{"formula": "AuBiI2Br2", "sg": "C2/m", "xc": "r2SCAN", "formation energy from the elements [eV/atom]": -0.48}
{"formula": "Ba-Be-Bi compound Ba2BeBi2", "sg": "Ibam", "xc": "r2SCAN+rVV10", "calculated VBM–CBM gap [eV]": 0.58}
{"formula": "Na5BiO5 (sodium bismuth oxide)", "sg": "C2/m", "xc": "r2SCAN", "average volume per atom [Å³/atom]": 13.7}
{"formula": "SrPd2P2 (strontium palladium phosphide)", "sg": "Fmmm", "xc": "PBEsol", "θD^el [K]": 367.3, "experiment": "SrPd2P2 (I4/mmm): Debye temperature 302 K (single crystal, calorimetric, relaxation calorimetry)"}
{"formula": "YAs2O4I", "sg": "Amm2", "xc": "r2SCAN+rVV10", "net magnetization [μB/atom]": 0.00}
{"formula": "SrBeSiO4", "sg": "P63", "xc": "PBE", "net magnetization [μB/atom]": 0.00}
{"formula": "SrBr2 (strontium bromide)", "sg": "Pnnm", "xc": "r2SCAN+rVV10", "bulk modulus [GPa]": 20}
{"formula": "ZnGeSbP", "sg": "P2221", "xc": "r2SCAN+rVV10", "net magnetization [μB/atom]": 0.00}
{"formula": "Ru-Cu-Ti compound RuCuTi2", "sg": "P4/mmm", "xc": "r2SCAN", "remark": "without LO-TO splitting", "highest phonon wavenumber at q = 0 (without LO–TO splitting) [cm⁻¹]": 327}
{"formula": "KNi2O4 (potassium nickel oxide)", "sg": "R-3m", "xc": "r2SCAN+U", "net magnetization [μB/atom]": 0.00}
{"formula": "Ga2S3", "sg": "R-3c", "xc": "PBEsol", "frequency of the lowest Γ-point optical mode (negative values denote imaginary frequencies) [cm⁻¹]": 82.23}
{"formula": "Ac2CoFeO6 (actinium cobalt iron oxide)", "sg": "C2/m", "xc": "r2SCAN+U", "net magnetization [μB/atom]": 0.50}
{"formula": "ZrPtGe (zirconium platinum germanide)", "sg": "F-43m", "case": "(111) plane strained biaxially by +1%", "xc": "PBE", "calculated VBM–CBM gap [eV]": 1.05}
{"formula": "brunogeierite (Fe2GeO4)", "case": "double counting: following, kelvin: 600", "xc": "PBEsol+DMFT at 600 K", "DMFT magnetic-ion character of the band-edge states (lesser of the two edge values, 0 if there is no gap or a broad band defines it) [%]": 0.0}
{"formula": "Ga2ZnSiP4", "sg": "I-42m", "xc": "r2SCAN+rVV10", "mass density [g/cm³]": 3.81, "decomposition energy (negative if stable) [meV per atom]": 1, "cohesive energy Ec [eV/atom]": 3.80}
{"formula": "Sr2SBr2", "sg": "P63mc", "xc": "r2SCAN", "formation energy from the elements [eV/atom]": -2.40}
{"formula": "CeBa2SbO6", "sg": "C2/m", "xc": "HSE06", "calculated minimum direct band gap [eV]": 3.21}
{"formula": "Ba2NbO3N", "sg": "Cmcm", "xc": "r2SCAN", "formation energy from the elements [eV/atom]": -2.66}
{"formula": "BiCuO3 (bismuth copper oxide)", "sg": "R3c", "xc": "r2SCAN", "formation energy from the elements [eV/atom]": -0.92}
{"formula": "La-Pt compound La3Pt8", "sg": "P-4m2", "xc": "r2SCAN", "current spin polarisation (positive for majority spin) [%]": 0.0, "lowest intraband plasma frequency over all polarization directions [eV]": 3.72, "largest principal value of the plasma frequency tensor [eV]": 3.72, "ρ × λ [10⁻¹⁶ Ω m²]": 14.6, "best-axis resistivity scaling figure of merit ρ0 × λ [10⁻¹⁶ Ω m²]": 14.5, "ρλ figure of merit along the least favorable axis [10⁻¹⁶ Ω m²]": 14.9}
{"formula": "CuZrF6 (copper zirconium fluoride)", "sg": "I4/mmm", "xc": "r2SCAN", "largest local moment [μB]": 0.82, "μ0M [T]": 0.09, "energy advantage of parallel spin alignment over the best alternative arrangement [meV per magnetic atom]": 0.0}
{"formula": "Ta", "sg": "Im-3m", "case": "-0.75% biaxial strain in the (001) plane", "xc": "optB88-vdW", "average volume per atom [Å³/atom]": 18.1, "experiment": "unstrained Ta (Im-3m): volume 18.06 Å³/atom (diffraction)"}
{"formula": "HfCrB4 (hafnium chromium boride)", "sg": "Cmmm", "xc": "PBE", "mass density [g/cm³]": 8.50, "decomposition energy (negative if stable) [meV per atom]": 35, "cohesive energy Ec [eV/atom]": 6.60, "DOS at the Fermi level [per eV per atom]": 0.30}
{"formula": "AlBaSiH", "sg": "P3m1", "xc": "LDA", "calculated Eg^dir [eV]": 1.164}